DFT results

When Al<sub>3</sub>RuLa<sub>2</sub> (space group P6<sub>3</sub>/mmc, No. 194) is calculated with r2SCAN, the lanthanum electric field gradient (V<sub>zz</sub>) is 10.3 ×10²¹ V/m², the η<sub>Q</sub>(La) is 0.00, the magnitude of C<sub>Q</sub>(La) is 51.3 MHz, the maximum lanthanum nuclear quadrupole resonance (NQR) frequency is 11.0 MHz, the ruthenium electric field gradient (V<sub>zz</sub>) is 2.84 ×10²¹ V/m² and the η<sub>Q</sub>(Ru) is 0.00.

We ran HSE06 + SOC on the In<sub>0.25</sub>Ga<sub>0.75</sub>As<sub>0.3125</sub>Sb<sub>0.6875</sub>/In<sub>0.3125</sub>Al<sub>0.5</sub>Ga<sub>0.1875</sub>Sb heterojunction on InAs<sub>0.9375</sub>Sb<sub>0.0625</sub>(110) and found that its electron barrier from the first layer into the second layer is 0.724 eV, its hole barrier from the first layer into the second layer is -0.047 eV, its calculated energy gap of the first layer is 0.266 eV and its calculated energy gap of the second layer is 0.943 eV.

When yttrium oxyborate (space group Pnma, No. 62) is calculated with HSE06, the calculated band gap is 6.29 eV.

We ran r2SCAN on GaIrSc<sub>2</sub> (space group P4/mmm, No. 123) and found that its ΔH<sub>f</sub> is -0.89 eV/atom.

We ran r2SCAN on α-niobium dioxide (space group I4<sub>1</sub>/a, No. 88) and found that its pressure derivative of the highest mode frequency is 4.2 cm-1/GPa, its γ<sub>i</sub> of the highest-frequency mode is 1.28, its minimum of −∂ln ω<sub>i</sub>/∂ln V over modes with ω<sub>i</sub> ≥ 50 cm-1 is -7.3 and its bulk modulus is 237 GPa. In experiments on it, the bulk modulus is 236 GPa (distorted rutile (alpha), single crystal, ultrasonic measurements).

When an a-P<sub>0.6</sub>Ti<sub>0.4</sub>O<sub>2.3</sub>/GaN stack is calculated with dielectric-dependent PBE0 (remark: a learned potential made the glass), the calculated E<sub>g</sub>,ins is 6.306 eV.

When tristrontium tungstate (space group C2/m, No. 12) is calculated with r2SCAN, the tungsten electric field gradient (V<sub>zz</sub>) is -3.14 ×10²¹ V/m² and the η<sub>Q</sub>(W) is 0.65.

We ran r2SCAN on Be<sub>3</sub>Mn<sub>2</sub>Zr (space group P6/mmm, No. 191) and found that its G is 104 GPa and its E is 236 GPa.

We ran PBEsol on the (100) surface of CrSi (space group P213) (no spin) and found that its work function is 4.45 eV. Measurements on CrSi (P213) find a work function of 3.47 eV (298 K).

When BaNaAsF<sub>6</sub> (space group P312, No. 149) is calculated with r2SCAN, the m<sub>h</sub>* (ab plane) is 7.8 m_e and the m*<sub>h</sub>,∥c is 4.5 m_e.

When the In<sub>0.75</sub>Al<sub>0.1875</sub>Ga<sub>0.0625</sub>Sb/InSb heterojunction on InSb(001) is calculated with HSE06 + SOC, the electron barrier from the first layer into the second layer is -0.137 eV, the hole barrier from the first layer into the second layer is -0.028 eV, the calculated energy gap of the first layer is 0.242 eV and the calculated energy gap of the second layer is 0.077 eV.

We ran r2SCAN+U on Ba<sub>2</sub>CoP<sub>2</sub>O<sub>8</sub> (space group P2<sub>1</sub>/c, No. 14) and found that its ΔH<sub>f</sub> is -2.84 eV/atom.

We ran HSE06 on substitutional phosphorus on the tungsten site (P<sub>W</sub>) in glassy WO (atomic ratio W:O = 25:75) (site average) (remark: this method missed its lab check; a learned potential made the glass; only 2 of 6 sites gave a value) and found that its -1 → 0 charge transition level above the valence band top, atoms fixed in the relaxed structure of charge state -1 is 0.10 eV and its vertical CTL (-1 → 0) depth from the CBM is 3.62 eV.

We ran PET-MAD-S 1.6 (machine-learned potential) on Ni<sub>2</sub>Al<sub>3</sub> (space group Immm, No. 71) (-2% biaxial strain parallel to (100)) and found that its E(ε) − E(0) is 7.379 meV per atom and its average in-plane stress (tensile positive) is -4.620 GPa.

When potassium thioarsenite (space group P2<sub>1</sub>3, No. 198) (300 K) is calculated with r2SCAN+rVV10, the median free path ℓ of the phonons that carry heat is 9.4 nm, the median group velocity of heat-carrying phonons is 1.9 km/s and the median phonon lifetime (heat-carrying modes) is 3.7 ps.

When Ni<sub>2</sub>YbAs<sub>2</sub> (space group Fmmm, No. 69) is calculated with HISS, the mean atomic volume is 15.8 Å³/atom.

When PdNi<sub>3</sub>Ti<sub>2</sub>HfAs<sub>4</sub> (space group Pm, No. 6) is calculated with HSE06 + SOC, the electrical conductivity per relaxation time σ/τ of the undoped material at room temperature is 18 ×10¹⁸ per Ω m s, the electrical conductivity per relaxation time σ/τ of the undoped material at 600 K is 20 ×10¹⁸ per Ω m s and the electrical conductivity per relaxation time σ/τ of the undoped material at 900 K is 23 ×10¹⁸ per Ω m s.

We ran r2SCAN+rVV10 on NbS2Br2 (space group C2/m) (at 300 K) and found that its third-order force as a percentage of the second-order force for classical thermal displacements is 15, its four-phonon share of heat-carrying phonon scattering in per cent is 6 and its tunnelling contribution as a percentage of thermal conductivity is 2.

We ran r2SCAN on Sn<sub>3</sub>InRh<sub>4</sub>Sr<sub>2</sub> (space group P-4m2, No. 115) and found that its ΔH<sub>f</sub> is -0.66 eV/atom.

When a chemically disordered alloy of Co<sub>21</sub>GaTiB<sub>6</sub> (space group Fm-3m, No. 225) is calculated with r2SCAN, the mean atomic volume is 9.7 Å³/atom.

We ran r2SCAN on EuKGe<sub>2</sub>O<sub>6</sub> (space group C2/c, No. 15) and found that its ΔE<sub>hull</sub> is 0.0 meV per atom, its cohesion energy is 5.05 eV/atom and its calculated density is 4.83 g cm⁻³.

We ran r2SCAN+rVV10 on the rutile IrO<sub>2</sub>(100)/rhombohedral Ga<sub>2</sub>O<sub>3</sub>(10-11) interface (remark: this method failed a lab check: work of separation) and found that its work of separation is 2.46 J m⁻².

When BiLa<sub>4</sub>Te<sub>3</sub> (space group R-3m, No. 166) is calculated with r2SCAN+rVV10, the interband ε<sub>2</sub> averaged over 800–2500 nm is 3.7.

We ran r2SCAN on Ag<sub>2</sub>Mg<sub>3</sub>Sc<sub>3</sub> (space group Pmmm, No. 47) and found that its colour parameter L* is 77, its CIE a* is 1, its b* coordinate in CIELAB colour space is 4 and its C*<sub>ab</sub> is 4.